{"formula": "DyPtGe2", "sg": "Immm", "xc": "r2SCAN", "volume [Å³/atom]": 19.2, "observed": "volume 19.14 Å³/atom (diffraction)"}
{"formula": "C4H12F4O2Se2Sn2", "sg": "P-1", "xc": "r²SCAN+D3(BJ)", "volume [Å³/atom]": 11.8}
{"formula": "MnRhPtAl", "sg": "I-4m2", "xc": "r2SCAN", "volume [Å³/atom]": 14.1}
{"formula": "Sn3S2Se4", "sg": "Cm", "case": "under biaxial strain of +1% in the (001) plane", "xc": "r²SCAN+D3(BJ)", "volume [Å³/atom]": 25.5}
{"formula": "Zn3SSe2", "sg": "I-4m2", "xc": "r2SCAN", "volume [Å³/atom]": 21.6}
{"formula": "Ba2CdAs2", "sg": "Cmc21", "xc": "optB86b-vdW", "volume [Å³/atom]": 32.1, "observed": "volume 32.18 Å³/atom (150 K, diffraction)"}
{"formula": "Cu2CoSiO5", "sg": "C2/c", "xc": "r²SCAN+U", "volume [Å³/atom]": 10.7}
{"formula": "CaTiF6", "sg": "C2/m", "xc": "mBEEF", "volume [Å³/atom]": 17.8, "observed": "CaTiF6 (R-3m): volume 16.99 Å³/atom (diffraction)"}